Q: What does r²SCAN give for Li4Cu2TaVS8 in P-4m2?
A: The magnetic moment per atom is 0.00 Bohr magnetons per atom.

Q: What does r2SCAN with HSE06 band edges give for a Ti substitutional on Ta in γ-tantalum oxynitride (4i, frac. coords. 0.19 0 0.8, growth conditions minimizing the defect's E_form) (remark: further charges may be stable)?
A: The formation energy E_f of the defect with charge -1 for a Fermi level at the top of the valence band is 3.27 eV and the formation energy E_f of the defect with charge -2 for a Fermi level at the top of the valence band is 6.69 eV.

Task: estimate the HSE result for cerium monosilicide in Pnma.
Answer: lattice parameter along the a axis 8.305 Å, unit-cell parameter b 3.982 Å and length of lattice vector c 5.967 Å
As measured, it has a = 8.3, b = 3.955, c = 5.952 Å (diffraction, on the paper's own axes).

Q: What does r2SCAN+SOC give for hole-type charge carriers in ordered CuIn0.5Ga0.5Te2 in I-4 (remark: The undoped crystal's own electrons and holes change the coefficient by 10 μV/K or more up to 10¹⁸ per cm³ at 600 K and up to 10¹⁹ at 900 K, and the second set's often at heavier doping and lower temperature too. Those values, of which some even have their sign reversed, hang on the gap, and on giving electrons and holes the same relaxation time. r2SCAN usually makes a gap too narrow. HSE06 gives these bands a gap of 1.00 eV)?
A: The maximum power factor per unit relaxation time (PF/τ) at 300 K is 5.1 ×10¹⁰ W/(m K² s), the maximum power factor per unit relaxation time (PF/τ) at 600 K is 18 ×10¹⁰ W/(m K² s) and the maximum power factor per unit relaxation time (PF/τ) at 900 K is 37 ×10¹⁰ W/(m K² s).

Q: What does r²SCAN give for MgTaPd2 in P4/mmm?
A: The plasma energy is 5.78 eV, the √⟨v_F²⟩ is 6.53 ×10⁵ m/s, the ρλ is 10.1 ×10⁻¹⁶ Ω m², the lowest Drude plasma frequency is 5.64 eV, the maximum Drude plasma frequency is 5.85 eV and the product of bulk resistivity and mean free path (ρ0λ) along the optimal axis is 9.31 ×10⁻¹⁶ Ω m².

Task: estimate the GGA-PBEsol result for HgIrS4 in P2/m.
Answer: lattice parameter along the a axis 4.417 Å, unit-cell parameter b 3.633 Å, length of lattice vector c 7.115 Å, density ρ 7.622 g/cm3, mean NN distance 2.298 Å and conventional unit-cell parameter β 96.23 deg

Task: estimate the r²SCAN result for Y2InC in R-3m.
Answer: 4d-projected local density of states at the Fermi level per eV per yttrium atom 0.45, 5s-projected local density of states at the Fermi level per eV per indium atom 0.058, 5p-projected local density of states at the Fermi level per eV per indium atom 1.01 and 2p-projected local density of states at the Fermi level per eV per carbon atom 0.14

Task: estimate the r2SCAN+rVV10 result for Cmme Pb2OClF(010)/Fm-3m LaN(100).
Answer: interface separation energy 0.412 J/m2, smallest cross-interface atomic separation 3.16 Å and interface dipole (ID) 0.910 eV

Q: What does HSE give for chalcostibite copper antimony disulfide in Pnma (-1.5% biaxial strain in (001), no Poisson relaxation)?
A: The theoretical minimum direct band gap is 1.777 eV.
Experiment gives unstrained CuSbS2 (Pnma) a smallest direct gap of 1.6 eV (300 K, optical absorption).

Q: What does r2SCAN+rVV10 give for C13H12O5 in P21?
A: The C 2p PDOS per atom integrated over occupied states is 2.7, the carbon 2p band centre (filled states only, valence band top at zero) is -4.55 eV, the H 1s PDOS per atom integrated over occupied states is 0.7, the hydrogen 1s band centre (filled states only, valence band top at zero) is -5.35 eV, the O 2p PDOS per atom integrated over occupied states is 4.5 and the oxygen 2p band centre (filled states only, valence band top at zero) is -3.65 eV.

Task: estimate the r²SCAN result for GaPt2 in Fm-3m.
Answer: heat of formation -0.56 eV/atom

Task: estimate the r2SCAN+SOC result for electrons in ScPSe4 in P-1 (remark: The undoped crystal's own electrons and holes change the coefficient by 10 μV/K or more up to 10¹⁸ per cm³ at 900 K, and the second set's often at heavier doping and lower temperature too. Those values hang on the gap, and on giving electrons and holes the same relaxation time. r2SCAN usually makes a gap too narrow. HSE06 gives these bands a gap of 1.72 eV).
Answer: thermopower S with 1e+18 carriers/cm³ at 900 K -627 μV/K, thermopower S with 1e+19 carriers/cm³ at 900 K -461 μV/K, thermopower S with 1e+20 carriers/cm³ at 900 K -265 μV/K and thermopower S with 1e+21 carriers/cm³ at 900 K -91 μV/K